crystal; space group; case; functional; remark; result; measured
Mg3ZrFe8; R3m; -; r2SCAN; -; enthalpy of formation 0.06 eV per atom; -
La6AuAs5; C2/m; -; r2SCAN+rVV10; -; "average La Bader charge 1.62 e; average Au Bader charge -1.14 e; average As Bader charge -1.72 e"; -
Heusler LiNi2Ge; -; -; r2SCAN; -; "ω_p 6.5 eV; RMS Fermi speed 0.55 ×10⁶ m/s; logarithmic average phonon frequency ω_log 14 meV; Allen–Dynes root-mean-square phonon frequency ω_2 19 meV; Eliashberg function moment 2∫ω α²F(ω) dω 130 meV²; phonon energy at which the cumulative electron-phonon coupling λ(ω) reaches half its total 16 meV"; -
La2ScVS6; P21/c; -; r2SCAN; -; "La 5d orbital occupancy per atom 1.7; La 4f orbital occupancy per atom 0.2; centroid of the occupied La 4f PDOS (E_VBM = 0) -2.00 eV; Sc 3d orbital occupancy per atom 1.6; V 3d orbital occupancy per atom 3.6; centroid of the occupied V 3d PDOS (E_VBM = 0) -1.97 eV"; -
Li3CaReN3; R-3; -; r2SCAN; -; energy spacing of the two uppermost valence bands 0.20 eV; -
HfVF6; Fm-3m; -; r2SCAN; -; "maximum on-site magnetic moment 2.25 μB; magnetization 0.00 T; energy change from FM to the most stable non-FM ordering -4 meV per magnetic atom"; -
calcite-type VBO3; R-3c; (01-18) surface, ending in O over VBO, from the bulk band edges; r2SCAN+U; -; surface ionisation energy 5.63 eV; -
Rh4PdPt5; P4/mmm; -; r2SCAN; -; "distance between the nearest rhodium and platinum atoms 2.73 Å; minimum Pd–Pd interatomic distance 2.74 Å; minimum Pt–Pt interatomic distance 2.74 Å"; -
pentaboron nonahydride; I4mm; -; HSE06; -; calculated band gap 6.70 eV; -
pseudobrookite-type Ga2TiO5; -; -; r2SCAN shifted to the HSE06 gap; -; "refractive index along the a axis at 589 nm 2.03; refractive index at 589 nm for light polarized along b 2.05; refractive index along the c axis at 589 nm 2.08"; -
Ga2TeSe2; Cc; -; r2SCAN+rVV10; -; "average on-site harmonic force constant for gallium 146 N/m; average on-site harmonic force constant for tellurium 123 N/m; average on-site harmonic force constant for selenium 124 N/m"; -
Zr2N2O; I4/mmm; -; r2SCAN; doubtful: two programs disagree under PBEsol; "mean linear thermal expansivity at 300 K 0.752 10⁻⁶/K; Grüneisen constant γ at 300 K 0.203"; -
Sr3Hf2ZrAs6; C2/m; -; r2SCAN; -; "Hf 5d orbital occupancy per atom 2.7; Zr 4d orbital occupancy per atom 2.7; As 4s orbital occupancy per atom 1.6; occupied As 4s band centre relative to E_F -10.51 eV; As 4p orbital occupancy per atom 4.3; occupied As 4p band centre relative to E_F -2.44 eV"; -
K4Ce3TiS8; R-3m; -; r2SCAN+rVV10; -; "n-type DOS effective mass 1.8 m_e; N_c at 300 K 5.9e+19 cm⁻³; CB1–CB2 separation within the CBM spin channel 0.00 eV; separation between E_c↑ and E_c↓ 0.42 eV; density-of-states mass m_d* for holes 18 m_e; effective DOS N_v (T = 300 K) 1.9e+21 cm⁻³"; -
molybdenum mononitride; P63/mmc; -; r2SCAN; -; "R(450 nm) 36 %; R(550 nm) 61 %; R(633 nm) 69 %; R(650 nm) 70 %"; -
Mn5Co8Ga3; R-3m; -; r2SCAN; -; "log-log slope of magnetic moment versus volume 0.78; hydrostatic bulk modulus 173 GPa"; -
Hf3Te; I-4; -; r2SCAN; -; enthalpy of formation -0.40 eV per atom; -
TlPd3O4; Fm-3m; -; r2SCAN+SOC; The undoped crystal's own electrons and holes change the coefficient by 10 μV/K or more up to 10¹⁸ per cm³ at 900 K, and the second set's often at heavier doping and lower temperature too. Those values hang on the gap, and on giving electrons and holes the same relaxation time. r2SCAN usually makes a gap too narrow. HSE06 gives these bands a gap of 1.96 eV; "intrinsic σ/τ at 600 K 4.8e-05 ×10¹⁸ per Ω m s; intrinsic σ/τ at 900 K 0.0045 ×10¹⁸ per Ω m s"; -
nickel monoselenide; R3m; -; r2SCAN+rVV10; -; volume 15.7 Å3/atom; NiSe (P63/mmc): volume = 15.55 Å³/atom (diffraction)
Sr2Ir; C2/m; -; r2SCAN; -; "volume-normalized absorption cross section of a small nanosphere in water (400–700 nm) 20 μm²/μm³; volume-normalized absorption cross section of a small nanosphere in water (700–1350 nm) 7.9 μm²/μm³"; -
dissakisite CaLaMgAl2Si3O12(OH); -; T = 300 K; r2SCAN; -; "lattice heat conductivity 3.3 W/(m·K); isotopically pure κ_ph 3.3 W/(m·K); lattice thermal conductivity including grain-boundary scattering (100 nm grains) 2.6 W/(m·K); lattice heat diffusivity 1.3 mm²/s; constant-volume heat capacity 2.53 MJ/(m³ K); heat-capacity-weighted anharmonic linewidth (% of frequency) 1.8"; -
Ca3UTi4O12; Pm; -; r2SCAN+U; -; magnetization M 0.20 Bohr magnetons per atom; -
Ni3Rh2Pt3; Immm; -; r2SCAN; -; density of electronic states at ε_F 0.86 per eV per atom; -
lithium tetrahydridoberyllate; P21/c; electrons in the conduction band; r2SCAN+SOC; -; "(S²σ/τ)_max at T = 300 K 3.7 ×10¹⁰ W/(m K² s); (S²σ/τ)_max at T = 600 K 10 ×10¹⁰ W/(m K² s); (S²σ/τ)_max at T = 900 K 16 ×10¹⁰ W/(m K² s)"; -
KNiAsO4; R-3; -; r2SCAN+U; -; "mean vibrational wavenumber of the K sublattice 130 cm⁻¹; mean vibrational wavenumber of the Ni sublattice 226 cm⁻¹; mean vibrational wavenumber of the As sublattice 330 cm⁻¹; mean vibrational wavenumber of the O sublattice 459 cm⁻¹"; -
YBiO4; P21/c; electrons; HSE06+SOC; -; "Seebeck coefficient α for a doping density of 1e+18/cm³ at 300 K -391 μV K⁻¹; Seebeck coefficient α for a doping density of 1e+19/cm³ at 300 K -201 μV K⁻¹; Seebeck coefficient α for a doping density of 1e+20/cm³ at 300 K -65 μV K⁻¹"; -
TaNb2W; P2/m; -; r2SCAN; -; "Im ε_inter at ħω = 3 eV 19; Im ε_inter at ħω = 5 eV 21"; -
K2ThSeS2; C2/m; -; r2SCAN+rVV10; -; "thorium electric field gradient (V_zz) -7.30 ×10²¹ V/m²; electric field gradient asymmetry η at the thorium nucleus 0.56; absolute value of eQV_zz/h at the thorium nucleus 549 MHz; max. NQR freq. (Th) 156 MHz; selenium electric field gradient (V_zz) -1.70 ×10²¹ V/m²; electric field gradient asymmetry η at the selenium nucleus 0.09"; -
NiCuAu2; Cmmm; -; r2SCAN; -; "44 component of the elastic stiffness tensor in Voigt notation 88.5 GPa; 55 component of the elastic stiffness tensor in Voigt notation 60.8 GPa; 66 component of the elastic stiffness tensor in Voigt notation 91.9 GPa"; -
Ba3HfF10; Cmcm; sulfur-on-fluorine substitution, at (x, y, z) = (0.16, 0.6, 0.25), Wyckoff 8g; r2SCAN with HSE06 band edges; further charges may be stable; photoluminescence linewidth at 300 K for recombination of a conduction-band electron with the defect in charge state 0 0.68 eV; -
Ba2InO3F(100); P4/nmm; 6.2 Å thick film; optPBE-vdW; -; conduction band minimum below the vacuum level 2.89 eV; -
Ni7Si3; C2/m; -; r2SCAN; -; product of resistivity and electron mean free path along the least favourable axis 16.3 ×10⁻¹⁶ Ω m²; -